Computed values

Within r2SCAN+rVV10, Na4Sr2GeP4 [Cc] is found to have a field gradient Vzz (Ge) of 2.96 ×10²¹ V/m², a field gradient's asymmetry (Ge) of 0.95, a quadrupole coupling size (Ge) of 14.0 MHz and a highest NQR line (Ge) of 2.16 MHz. Within r²SCAN, Zr4AsN3 [P6_3/mmc] is found to have a calculated band gap of 0.00 eV. Within Boltzmann equation in r2SCAN+rVV10, HgCd2Se3 [Cc] is found to have a ratio of the best direction's lattice thermal conductivity to the worst's at 300 K by the Boltzmann equation in r2SCAN of 1.18, a lattice thermal conductivity in its worst direction at 300 K by the Boltzmann equation in r2SCAN of 0.64 W/(m K), a mean width of the phonons, as a share of their frequency, at 300 K by the Boltzmann equation in r2SCAN of 4.22 % and a mean lattice thermal conductivity at 300 K by the Boltzmann equation in r2SCAN of 0.71 W/(m K). La3Ag2Zn2 [Immm] was studied in r²SCAN, where its states at the Fermi level equals 0.75 per eV per atom. SrPt2AlSi [I-4m2] was studied in r²SCAN, where its quadrupole coupling size (Al) equals 1.72 MHz, its highest NQR line (Al) equals 0.517 MHz, its field gradient Vzz (Si) equals -1.43 ×10²¹ V/m² and its field gradient's asymmetry (Si) equals 0.00. Within r2SCAN+rVV10 with HSE06 band edges, TiN(100) deposited on OsP2(010), lattice match 2 (remark: this method failed a lab check: a barrier's change between two metals on one substrate) is found to have an electron barrier of 0.0455 eV and a hole barrier of 1.33 eV. CsAgO [I4/mmm] was studied in PBEsol, where its elastic constant C44 equals 5.39 GPa, its Poisson's ratio (Hill average) equals 0.336, its longitudinal speed of sound in a polycrystal equals 2.597 km/s, its transverse speed of sound in a polycrystal equals 1.290 km/s and its elastic Debye temperature equals 145.0 K. Within AK13, BiSb3Te6 [Pm] is found to have a mean electron mass of 0.18 m_e. Nb3PdC [Cmcm] was studied in r²SCAN, where its mean interband ε2 from 800 to 2500 nm equals 50. Within r²SCAN, SrNi3Ge2 [P6_3/mmc] is found to have a unscreened plasma energy of free electrons of 4.85 eV, a least unscreened plasma energy over polarisations of 1.22 eV, a lowest plasmon of 14.69 eV, a plasmonic quality −ε1/ε2 at 633 nm of 0.27, a sunlight absorbed by an opaque piece of 43 % and a daylight through a 10 nm film of 42 %. Within HSE06+D3, thiophosphoryl trifluoride (PSF3) [Pmn2_1] (at 4 gigapascals) is found to have a longest distance from S to its first shell of neighbours of 1.852 Å and a change in volume of -23.18 %. Within HSE06+D3, O1-nickel(IV) oxide is found to have a calculated band gap of 2.66 eV. Measurements on WTe2 (Pmn21) find a = 6.282, b = 3.496 Å (orthorhombic Td, (literature setting, quoted experimental lattice constant, on the paper's own axes). orthorhombic tungsten telluride was studied in r2SCAN+D4, where its lattice constant a equals 3.503 Å, its lattice constant b equals 6.284 Å and its lattice constant c equals 14.476 Å. Within r²SCAN, a neutral Ga interstitial in Sr2MnGaO5 [Ima2] (36-atom cell, from the pure elements) is found to have a defect formation energy of 2.28 eV. Within HSE06+D3, CB4Cl6O [R3m] is found to have a calculated smallest direct gap of 5.495 eV and a hole mass (harmonic mean over directions) of 4.349 m_e. Within r2SCAN+U, Zn2Mn3O8 [P63mc] is found to have a highest phonon frequency of 727 cm-1, a mean phonon frequency of 406 cm-1, a Debye temperature of the mean phonon frequency of 778 K, a widest phonon gap of 0 cm-1, a zero point energy of 75.4 meV/atom and an isochoric specific heat at 298 K of 0.550 J/(g K). Within r²SCAN, SrZn2WN4 [I-42m] is found to have a vibrational free energy (50 K) of 62 meV/atom, a vibrational free energy (100 K) of 60 meV/atom, a vibrational free energy (200 K) of 48 meV/atom, a vibrational free energy (298 K) of 28 meV/atom, a vibrational free energy (600 K) of -69 meV/atom and a vibrational free energy (1000 K) of -254 meV/atom. Within r²SCAN, VRh2Al3 [P4/mmm] (remark: metallic, and in good metals electrons carry most of the heat) is found to have a bulk over shear modulus of 1.83, a longitudinal sound speed of 6.58 km/s, a transverse sound speed of 3.70 km/s, a mean sound speed of 4.12 km/s, a Debye temperature of 513 K and a minimum lattice thermal conductivity of 1.4 W/(m K). Within r²SCAN, Y3Mg3CuSn2 [P-62m] is found to have a width of hyperbolic range of 0.13 eV and a mean interband ε2 from 800 to 2500 nm of 27. FeRu3O6 [Cmmm] was studied in r2SCAN+U, where its volume equals 11.1 Å³/atom. Within r2SCAN+U, MnGaNbO6 [P4_2nm] (at a temperature of 300 K) is found to have a lattice thermal conductivity of 8.8 W/(m K), an isotopically pure lattice thermal conductivity of 8.8 W/(m K), a lattice thermal conductivity in 100 nm grains of 6.0 W/(m K), a lattice thermal diffusivity of 3.0 mm²/s, an isochoric heat capacity of 2.95 MJ/(m³ K) and a heat capacity weighted anharmonic linewidth percent of frequency of 2.3. Ca7Tl2PbN2 [Cmmm] was studied in r²SCAN, where its resistivity times mean free path along worst axis equals 64.5 ×10⁻¹⁶ Ω m². Within r²SCAN, Zr5ZnSb3 [P63/mcm] is found to have a phonon-limited resistivity at 300 K of 48.0 μΩ cm. Within r2SCAN+U+rVV10, Tl2MnUCl8 [P2/m] is found to have an energy above hull of 86 meV/atom, a density of 4.53 g/cm³ and a formation energy with spin-orbit coupling of -1.587 eV/atom. TiTaGe2Si2 [F222] was studied in PET-OMat-S (machine-learned potential), where its lowest optical phonon at the zone centre (negative if imaginary) equals 111.4 cm⁻¹. Within r²SCAN, SrAgCu2F8 [I-4] is found to have a magnetisation of 0.075 T and a spin polarisation at Fermi level of 100 %. tritin tetraoxide (Sn3O4) [P2_1/c] was studied in r2SCAN+rVV10, where its energy of formation equals -1.65 eV/atom. BaCe2ZnS5 [I4/mcm] was studied in r²SCAN, where its site moments (Ce) equals 0.98 μB. Within r²SCAN, Cs2AgZn2F7 [I4/mmm] is found to have an electron mass (in the ab plane) of 0.56 m_e and an electron mass (along c) of 0.83 m_e. Mn15O28 [P-1] was studied in r2SCAN+U, where its net moment equals 1.14 μB/atom. Within HSE06, the (110) surface of Ca3Mg4Sc [P4/mmm] (8.0 Å film) (remark: doubtful: it includes the strain energy of another functional's geometry) is found to have a surface energy of 0.70 J/m2. Within r²SCAN, K4LiCu3F12 [Im-3m] is found to have an electron density of states mass of 1.2 m_e, an effective density of conduction states at 300 K of 3.2e+19 per cm³, a distance to the next conduction band of its spin of 0.40 eV, a hole mass of 0.73 m_e, a hole density of states mass of 4.0 m_e and an effective density of valence states at 300 K of 2e+20 per cm³.